[r2SCAN meta-GGA] HfZrAs in Pnma: colour CIELAB (L*) = 75, colour CIELAB (a*) = 1, colour CIELAB (b*) = 3, colour CIELAB (C*) = 3
[r²SCAN+rVV10 with HSE06 band edges] Imma Zn2SnO4 (010) [spinel (110)]/Fm-3m NaBr (110) heterojunction: valence offset (film less substrate) = 0.18 eV, conduction offset (film less substrate) = -2.34 eV
[r2SCAN meta-GGA] Ca2RuZn3 in R-3m, (21-31) surface: surface energy = 1.00 J/m²
[evGW0@r²SCAN] Li2ZnGeSe4 in Pmn21: theoretical band gap = 3.09 eV [experimental value: Li2ZnGeSe4 (Pc): band gap = 2.5 eV (powder, diffuse reflectance)]
[r²SCAN+rVV10] Ta2Rh2Cu2Ni3Pt3 in R3m, (1+1) SL: theoretical band gap = 0.00 eV
[DFT (PBEsol)] Sn3Ge12Si in P3m1: energy of formation = 0.06 eV per atom
[r2SCAN meta-GGA] Zr5CuIn3 in P-62m: theoretical band gap = 0.00 eV
[r²SCAN+SOC] TiWSi in Pnma, Mg substituting for Ti, 1 in 8: density of states within about 0.4 eV of the Fermi level = 0.374 states/eV per atom
[DFT-LDA] TaNiP in Pnma: theoretical band gap = 0.00 eV
[r²SCAN with independent particles and HSE06's gap, where absorption reaches 1 per μm] Cs2AuPO4 in C2/m, gap: HSE06, wavelength: 589, thickness: 500: photon energy at which absorption reaches 1 per μm = 3.10 eV
[r2SCAN meta-GGA] La3Ir8In in R3m: energy of formation = -0.57 eV per atom
[HSE06 hybrid DFT] CdInPSe in R3m, (11-20) surface, 4.2 Å thick film: surface ionization energy = 6.08 eV